DFT results

cubic SZn, ε_[111] = -2.4%, uniaxial | PW91 | calculated E_gap: 1.92 eV; vs measured: unstrained SZn (cubic, F-43m): band gap = 3.8 eV (single crystal)
Cu3Te3Y (R-3) | r2SCAN+rVV10 | calculated E_gap: 0.82 eV; vs measured: Cu3Te3Y (trigonal, P-3): band gap = 0.72 eV (thermal gap from conductivity)
A15 Zr3Au (Pm-3n) | r2SCAN+SOC | calculated E_gap: 0.00 eV; vs measured: band gap = 0 eV (a metal, no gap)
ordered ZrSnSe2.5S0.5 (Pmn2_1) | HSE06+D3 | calculated E_gap: 1.05 eV
GeHfNi (F-43m), ε_biax = -3.6% in the (001) plane | r2SCAN | calculated E_gap: 0.59 eV
Ca3NSb (Pm-3m), -1% biaxial strain in the (111) plane | PBE0@PBE | calculated E_gap: 1.93 eV
AsLuO4 (I4_1/a) | DD-r2SCANH with spin-orbit coupling | calculated E_gap: 7.22 eV
ordered W0.5Mo0.5S2 (Pm), ε_biax = +0.75% in the (001) plane | GW (G0W0@PBEsol) | calculated E_gap: 1.19 eV; vs measured: unstrained W0.5Mo0.5S2 (alloy, P63/mmc): band gap = 1.4 eV (photoluminescence at ambient conditions)
Cu2GaITe2 (I-4m2) | HSE06 | calculated E_gap: 1.11 eV
BeSiTh (I4_1md) | PBEsol | calculated E_gap: 0.00 eV
GaInMnO4 (R3m) | r2SCAN+U | calculated E_gap: 0.77 eV
InAl2PAs2 (P3m1), -2.25% uniaxial strain along [1-100] | GW (G0W0@PBE) | calculated E_gap: 1.17 eV
Ge2MgO6Pb (R-3) | HSE06 | calculated E_gap: 4.29 eV
tetragonal PtS, under 10 GPa | GW (G0W0@PBE) | calculated E_gap: 0.70 eV; vs measured: PtS (tetragonal, B17, P42/mmc): band gap = 0.64 eV (polycrystal, thermal gap, p-type)
BaSnTe2 (R-3m) | DD-RSH-CAM with spin-orbit coupling | calculated E_gap: 1.67 eV
fcc Au | WC | calculated E_gap: 0.00 eV; vs measured: band gap = 0 eV (a metal, no gap)
CuAlTe2 (R-3m) | r2SCAN | calculated E_gap: 0.00 eV; vs measured: CuAlTe2 (I-42d): band gap = 2.06 eV
MgO3Si ilmenite | PBEsol | calculated E_gap: 6.02 eV; vs measured: MgO3Si (enstatite, Pbca): band gap = 8.8 eV (300 K, normal-incidence specular reflectance)
zinc-blende InP (F-43m), +2% uniaxial strain along [111] | GW (G0W0@PBE) | calculated E_gap: 1.05 eV; vs measured: unstrained InP (F-43m): band gap = 1.42 eV
LaSbSiO6 (P312) | an optimally tuned hybrid with spin-orbit coupling | calculated E_gap: 6.89 eV
γ-AlTi, ε_[110] = -1%, uniaxial | PBEsol | calculated E_gap: 0.00 eV; vs measured: unstrained AlTi (phase not stated): band gap = 0 eV (metallic, no gap)
Hf3Fe2IrSb3 (Imm2) | PBE | calculated E_gap: 0.00 eV
Ba2MoO5 (P4mm) | HSE06 | calculated E_gap: 4.04 eV
LuO8RbW2 (C2/c) | HSE06 | calculated E_gap: 5.11 eV